| Compound | Space group | System | experimental value | Method | Remark | Result |
|---|---|---|---|---|---|---|
| Y<sub>6</sub>CrGe | Amm2 | - | - | r²SCAN | - | cell volume per atom 29.1 Å^3/atom |
| aluminium monoxycarbide | I-42d | - | - | r²SCAN | - | valence-band Fröhlich constant 1.58; E<sub>b</sub> (hole polaron) 144 meV; mean energy of the longitudinal polar phonons 89 meV |
| Ba<sub>6</sub>NiAg<sub>3</sub> | P2<sub>1</sub>/c | - | - | r²SCAN | - | electronic density of states at the Fermi level N(E<sub>F</sub>) 0.69 per eV per atom |
| C<sub>6</sub>H<sub>6</sub>O<sub>2</sub>S | P2<sub>1</sub>/c | - | - | r2SCAN+rVV10 | - | electron effective mass at 2° from the a axis 1.8 mₑ; electron effective mass along [010] 9.2 mₑ; effective mass of electrons at an angle of 2° to the normal of the ab plane 22 mₑ |
| CuScTe2 | R3m | - | - | r2SCAN+rVV10 | - | absolute value of the nuclear quadrupole coupling constant of scandium 8.39 MHz; highest ν<sub>NQR</sub>(Sc) 1.80 MHz |
| distrontium germanide | Fm-3m | - | Sr2Ge (Pnma): volume 33.67 Å³/atom (diffraction) | r²SCAN | - | cell volume per atom 37.2 Å^3/atom |
| Bi<sub>3</sub>InMo<sub>2</sub>O<sub>12</sub> | C2/c | vanadium on the In site | - | HSE | - | (+2/+1) CTL above the VBM 1.65 eV; (+2/+1) CTL below the CBM 2.30 eV; (+1/0) CTL above the VBM 1.91 eV; (+1/0) CTL below the CBM 2.04 eV |
| Ruddlesden-Popper dibarium stannate | I4/mmm | N on the O site, 4c site (0, 0.5, 0) | - | r2SCAN with HSE06 band edges | - | number of unpaired electrons (q = +1) 2; number of unpaired electrons (q = 0) 1; number of unpaired electrons (q = -1) 0.00 |
| amorphous Si-Mg-Ti-O (cation ratio Si:Mg:Ti = 56:35:9) | - | - | - | r²SCAN | a learned potential made the glass | formation energy per atom -2.933 eV atom⁻¹ |
| 2H-MoS2 | P63/mmc | interstitial Li | - | DD-RSH-CAM | - | (+1/0) CTL above the VBM 1.38 eV; (+1/0) CTL below the CBM 0.09 eV |
| IrSbS<sub>4</sub> | C2/m | - | - | r2SCAN+rVV10 and r2SCAN | - | conduction-band Fröhlich electron–phonon coupling constant 0.371; binding energy of the electron polaron 9.0 meV; electron-polaron mass m<sub>pol</sub> 0.41 mₑ; mean energy of the longitudinal polar phonons 24 meV |
| Ba<sub>2</sub>Ag<sub>2</sub>Sn | C2/c | - | - | r²SCAN | - | number of 5p electrons per barium atom in filled states 6.0; barium 5p band centre (filled states only, Fermi level at zero) -14.36 eV; number of 4d electrons per silver atom in filled states 9.9; silver 4d band centre (filled states only, Fermi level at zero) -5.06 eV; number of 5s electrons per tin atom in filled states 1.7; tin 5s band centre (filled states only, Fermi level at zero) -7.10 eV |